## rhombohedral Bi (No. 166), -0.75% uniaxial strain along [11-20]
DFT-r2SCAN results
lattice parameter a: 4.535 Å
c-axis lattice parameter: 12.41 Å
ρ: 9.470 g/cm^3
average distance from each atom to its closest neighbor: 3.067 Å
distance from bismuth to the closest atom in its first coordination shell: 3.067 Å
longest center-to-vertex distance in the Bi coordination polyhedron: 3.632 Å
experimental value: unstrained Bi (R-3m): density 9.747 g/cm³ (at STP); unstrained Bi (rhombohedral, R-3m): a = 4.55, c = 11.862 Å

## Cd1 Hg3 Se4 (No. 121)
DFT-r2SCAN results
lattice parameter a: 6.170 Å
c-axis lattice parameter: 12.35 Å
ρ: 7.279 g/cm^3
average distance from each atom to its closest neighbor: 2.665 Å
avg. distance from Se to its 4 NNs: 2.672 Å

## Zr2TiTaS8 (P-3m1)
rev-vdW-DF2 results
lattice parameter a: 3.515 Å
c-axis lattice parameter: 23.10 Å
ρ: 4.485 g/cm^3
average distance from each atom to its closest neighbor: 2.508 Å

## Pt2Al3 (P-3m1), Ir substituting for Al (11-fold site), 1 in 27
DFT-r2SCAN results
lattice parameter a: 4.202 Å
c-axis lattice parameter: 5.222 Å
average distance from the impurity site to the 11 nearest atoms: 2.794 Å
ΔV_atom/V_atom: 0.194 %

## In1 Pd1 (No. 221), +2% biaxial strain in the (111) plane
DFT-r2SCAN results
lattice parameter a: 3.293 Å
ρ: 10.30 g/cm^3
average distance from each atom to its closest neighbor: 2.782 Å
distance from palladium to the closest atom in its first coordination shell: 2.782 Å
longest center-to-vertex distance in the Pd coordination polyhedron: 2.874 Å
εzz (z normal to the (111) plane): -1.648 %
experimental value: unstrained In1 Pd1 (B2, Pm-3m): a = 3.249 Å

## Ga1 In3 S3 Se3 (No. 146), -3% biaxial strain in the (0001) plane
DFT-r2SCAN results
lattice parameter a: 6.460 Å
c-axis lattice parameter: 18.42 Å
ρ: 5.593 g/cm^3
average distance from each atom to its closest neighbor: 2.533 Å
distance from selenium to the closest atom in its first coordination shell: 2.616 Å
longest center-to-vertex distance in the Se coordination polyhedron: 2.798 Å

## defect chalcopyrite HgGa2S4 (No. 82)
r²SCAN0 results
lattice parameter a: 5.567 Å
c-axis lattice parameter: 10.224 Å
experimental value: a = 5.507, c = 10.23 Å (tetragonal)

## C1 Mo1 Ti1 (No. 157)
DFT-r2SCAN results
lattice parameter a: 5.215 Å
c-axis lattice parameter: 4.783 Å
ρ: 6.892 g/cm^3
average distance from each atom to its closest neighbor: 2.108 Å

## Hf4 N8 Sn1 Zr1 (No. 38), +2.4% uniaxial strain along [010]
DFT-r2SCAN results
lattice parameter a: 10.47 Å
b: 3.175 Å
c-axis lattice parameter: 10.28 Å
ρ: 10.07 g/cm^3
average distance from each atom to its closest neighbor: 2.159 Å
distance from tin to the closest atom in its first coordination shell: 2.152 Å

## O6 Rh1 Sc1 Sr3 (No. 167), La_Sr center, 1 in 12
DFT-r2SCAN results
lattice parameter a: 9.676 Å
c-axis lattice parameter: 11.10 Å
average distance from the impurity site to the 8 nearest atoms: 2.569 Å
ΔV_atom/V_atom: 0.445 %

## Cs4 H1 I1 Te1 (No. 107)
DFT-r2SCAN results
lattice parameter a: 5.770 Å
c-axis lattice parameter: 20.16 Å

## alpha-Co (No. 194)
DFT-PBEsol results
lattice parameter a: 2.452 Å
c-axis lattice parameter: 3.961 Å
ρ: 9.489 g/cm^3
average distance from each atom to its closest neighbor: 2.435 Å
closest atom–atom distance: 2.435 Å
experimental value: a = 2.507, c = 4.069 Å (293 K), density 8.9 g/cm³ (hexagonal, 298 K)

## As3 Bi1 Se6 (No. 11)
DFT-PBEsol results
lattice parameter a: 11.62 Å
b: 3.832 Å
c-axis lattice parameter: 11.79 Å
ρ: 6.101 g/cm^3
average distance from each atom to its closest neighbor: 2.574 Å
lattice parameter β (conventional cell): 109.6 deg

## Cd2 Mg3 S6 Zn1 (No. 156)
DFT-r2SCAN results
lattice parameter a: 4.028 Å
c-axis lattice parameter: 19.68 Å

## Bi1 In2 Pd8 (No. 65), Sn_In center, 1 in 6
DFT-r2SCAN results
lattice parameter a: 5.701 Å
b: 5.705 Å
c-axis lattice parameter: 11.64 Å
average distance from the impurity site to the 12 nearest atoms: 2.823 Å
ΔV_atom/V_atom: 0.005 %

## Sr4 Zn1 (No. 139), Ga_Zn center, 1 in 5
DFT-r2SCAN results
lattice parameter a: 4.034 Å
c-axis lattice parameter: 27.42 Å
average distance from the impurity site to the 8 nearest atoms: 3.379 Å
ΔV_atom/V_atom: -0.045 %

## La3 Ni1 (No. 62)
vdW-DF2 results
lattice parameter a: 7.418 Å
b: 10.613 Å
c-axis lattice parameter: 6.821 Å

## hexagonal Ga2S3, +1% biaxial strain in the (0001) plane
DFT-r2SCAN results
lattice parameter a: 6.542 Å
c-axis lattice parameter: 18.08 Å
ρ: 3.503 g/cm^3
longest center-to-vertex distance in the Ga coordination polyhedron: 2.343 Å
εzz (z normal to the (0001) plane): -0.340 %
experimental value: unstrained Ga2S3 (P61): a = 6.385, c = 18.04 Å (diffraction structure determination); unstrained Ga2S3 (α): density 3.65 g/cm³

## Al3 In5 P4 Sb4 (No. 160), +1.6% biaxial strain in the (0001) plane
DFT-r2SCAN results
lattice parameter a: 4.368 Å
c-axis lattice parameter: 83.71 Å
ρ: 4.561 g/cm^3
average distance from each atom to its closest neighbor: 2.571 Å
distance from indium to the closest atom in its first coordination shell: 2.550 Å
longest center-to-vertex distance in the In coordination polyhedron: 2.838 Å

## wurtzite CdSe (P63mc)
DFT-PBE results
lattice parameter a: 4.383 Å
c-axis lattice parameter: 7.154 Å
experimental value: a = 4.3, c = 7.002 Å (wurtzite)

## Ba1 Cd1 O1 S1 (No. 186)
DFT-PBEsol results
lattice parameter a: 4.187 Å
c-axis lattice parameter: 12.29 Å
ρ: 5.300 g/cm^3
average distance from each atom to its closest neighbor: 2.340 Å
nearest-neighbor distance averaged over Cd atoms: 2.124 Å

## Ga4 S4 Se1 Te1 (No. 12)
DFT-PBEsol results
lattice parameter a: 10.19 Å
b: 4.230 Å
c-axis lattice parameter: 10.20 Å
ρ: 5.326 g/cm^3
average distance from each atom to its closest neighbor: 2.553 Å
lattice parameter β (conventional cell): 119.5 deg

## BaPd2PSb (Fmmm), Se substituting for P, 1 in 6
DFT-r2SCAN results
lattice parameter a: 6.530 Å
b: 6.526 Å
c-axis lattice parameter: 21.08 Å
average distance from the impurity site to the 4 nearest atoms: 2.626 Å
ΔV_atom/V_atom: 1.016 %

## Ag1 Al4 Cu1 Ni6 (No. 139)
DFT-r2SCAN results
lattice parameter a: 4.002 Å
c-axis lattice parameter: 17.88 Å
ρ: 7.324 g/cm^3
average distance from each atom to its closest neighbor: 2.457 Å

## Al5 As1 In2 Sb6 (No. 160), -4.5% biaxial strain in the (0001) plane
DFT-HSE06 results
lattice parameter a: 4.191 Å
c-axis lattice parameter: 77.36 Å
ρ: 4.952 g/cm^3
average distance from each atom to its closest neighbor: 2.612 Å
distance from arsenic to the closest atom in its first coordination shell: 2.528 Å
longest center-to-vertex distance in the As coordination polyhedron: 2.633 Å

## In1 S1 (No. 58)
DFT-r2SCAN results
lattice parameter a: 4.696 Å
b: 10.67 Å
c-axis lattice parameter: 3.964 Å
ρ: 4.911 g/cm^3
average distance from each atom to its closest neighbor: 2.525 Å
distance from sulfur to the closest atom in its first coordination shell: 2.525 Å
experimental value: a = 4.451, b = 10.65, c = 3.946 Å (orthorhombic, single crystal, 275 K, single-crystal X-ray diffraction, on the paper's own axes), density 5.18 g/cm³

## Si2CGe (Cm), -0.75% biaxial strain in the (001) plane
DFT-r2SCAN results
lattice parameter a: 12.86 Å
b: 3.427 Å
c-axis lattice parameter: 8.482 Å
ρ: 3.904 g/cm^3
average distance from each atom to its closest neighbor: 2.055 Å
distance from silicon to the closest atom in its first coordination shell: 1.873 Å

## Co1 Rh7 (No. 225), Ni_Co center, 1 in 4
DFT-r2SCAN results
remark: not the ground state
lattice parameter a: 7.558 Å
average distance from the impurity site to the 12 nearest atoms: 2.675 Å
ΔV_atom/V_atom: -0.126 %

## Y4ScS4 (I4/m)
DFT-r2SCAN results
lattice parameter a: 8.515 Å
c-axis lattice parameter: 5.488 Å

## Ag1 Sn2 (No. 225), -1.6% biaxial strain in the (111) plane
DFT-r2SCAN results
lattice parameter a: 6.775 Å
ρ: 7.394 g/cm^3
average distance from each atom to its closest neighbor: 2.923 Å
distance from tin to the closest atom in its first coordination shell: 2.923 Å
longest center-to-vertex distance in the Sn coordination polyhedron: 2.942 Å
εzz (z normal to the (111) plane): 4.815 %

## Ba2 Mo1 O6 Y1 (No. 225)
DFT-r2SCAN results
lattice parameter a: 8.391 Å
experimental value: a = 8.392 Å (297.8 K, neutron powder diffraction)

## Mo1 O5 V1 (No. 85)
DFT-r2SCAN results
lattice parameter a: 6.588 Å
c-axis lattice parameter: 4.340 Å
experimental value: a = 6.608 Å